At the PBEsol+DMFT at 600 K, paramagnetic level, LuCrO3 (R3c) (double counting: following, kelvin: 600) shows a paramagnetic bandgap E_g calculated with DMFT of 2.5 eV, a largest long-lived local moment along one axis in paramagnetic DMFT of 2.9 Bohr magnetons and a max. local √⟨m_z²⟩ (DMFT) of 3.05 Bohr magnetons.

According to PBEsol+DMFT at 600 K, paramagnetic, Sr4Fe4O11 (Cmmm) (double counting: following, kelvin: 600) has a paramagnetic bandgap E_g calculated with DMFT of 0.4 eV, a largest long-lived local moment along one axis in paramagnetic DMFT of 4.5 Bohr magnetons and a max. local √⟨m_z²⟩ (DMFT) of 4.54 Bohr magnetons.

At the PBEsol+DMFT at 600 K, paramagnetic level, Cs2CrS2 (Ibam) (double counting: following, kelvin: 600) shows a paramagnetic bandgap E_g calculated with DMFT of 0.0 eV, a largest long-lived local moment along one axis in paramagnetic DMFT of 3.8 Bohr magnetons and a max. local √⟨m_z²⟩ (DMFT) of 3.97 Bohr magnetons.

At the PBEsol+DMFT at 600 K, paramagnetic level, LiNiO2 (P21/c) (double counting: following, kelvin: 600) shows a paramagnetic bandgap E_g calculated with DMFT of 0.0 eV, a largest long-lived local moment along one axis in paramagnetic DMFT of 1.0 Bohr magnetons and a max. local √⟨m_z²⟩ (DMFT) of 1.36 Bohr magnetons. Experimentally, LiNiO2 (R-3m) has a band gap of 0.4 eV (powder).

At the PBEsol+DMFT at 600 K, paramagnetic level, ramsdellite MnO2 (Pnma) (double counting: following, kelvin: 600) shows a paramagnetic bandgap E_g calculated with DMFT of 1.9 eV, a largest long-lived local moment along one axis in paramagnetic DMFT of 2.9 Bohr magnetons and a max. local √⟨m_z²⟩ (DMFT) of 3.13 Bohr magnetons. When MnO2 (P42/mnm) is measured, the band gap is 0.26 eV (powder).

According to PBEsol+DMFT at 600 K, paramagnetic, Mg2MnO3 (P2/c) (double counting: following, kelvin: 600) has a paramagnetic bandgap E_g calculated with DMFT of 4.5 eV, a largest long-lived local moment along one axis in paramagnetic DMFT of 4.8 Bohr magnetons and a max. local √⟨m_z²⟩ (DMFT) of 4.86 Bohr magnetons.

According to PBEsol+DMFT at 600 K, paramagnetic, Ca2CrSbO6 (P-31c) (double counting: following, kelvin: 600) has a paramagnetic bandgap E_g calculated with DMFT of 2.9 eV, a largest long-lived local moment along one axis in paramagnetic DMFT of 2.9 Bohr magnetons and a max. local √⟨m_z²⟩ (DMFT) of 3.06 Bohr magnetons.

According to PBEsol+DMFT at 600 K, paramagnetic, Mn2Fe2O5F3 (Amm2) (double counting: following, kelvin: 600) has a paramagnetic bandgap E_g calculated with DMFT of 1.6 eV, a largest long-lived local moment along one axis in paramagnetic DMFT of 4.7 Bohr magnetons and a max. local √⟨m_z²⟩ (DMFT) of 4.76 Bohr magnetons.

At the PBEsol+DMFT at 600 K, paramagnetic level, CoSbOF3 (C2/m) (double counting: following, kelvin: 600) shows a paramagnetic bandgap E_g calculated with DMFT of 4.5 eV, a largest long-lived local moment along one axis in paramagnetic DMFT of 2.9 Bohr magnetons and a max. local √⟨m_z²⟩ (DMFT) of 2.95 Bohr magnetons.

According to PBEsol+DMFT at 600 K, paramagnetic, Mn3O5 (P2/c) (double counting: following, kelvin: 600) has a paramagnetic bandgap E_g calculated with DMFT of 0.7 eV, a largest long-lived local moment along one axis in paramagnetic DMFT of 3.9 Bohr magnetons and a max. local √⟨m_z²⟩ (DMFT) of 3.98 Bohr magnetons.

At the PBEsol+DMFT at 600 K, paramagnetic level, LaAcNiGaO6 (Cm) (double counting: following, kelvin: 600) shows a paramagnetic bandgap E_g calculated with DMFT of 0.0 eV, a DMFT mass enhancement of 4.7, a DMFT Sommerfeld coefficient C_el/T per formula unit of 53.6 mJ/(mol K²), a largest long-lived local moment along one axis in paramagnetic DMFT of 0.9 Bohr magnetons and a max. local √⟨m_z²⟩ (DMFT) of 1.37 Bohr magnetons.

According to PBEsol+DMFT at 600 K, paramagnetic, LiMnTiI6 (P312) (double counting: following, kelvin: 600) has a paramagnetic bandgap E_g calculated with DMFT of 0.3 eV, a largest long-lived local moment along one axis in paramagnetic DMFT of 4.8 Bohr magnetons and a max. local √⟨m_z²⟩ (DMFT) of 4.85 Bohr magnetons.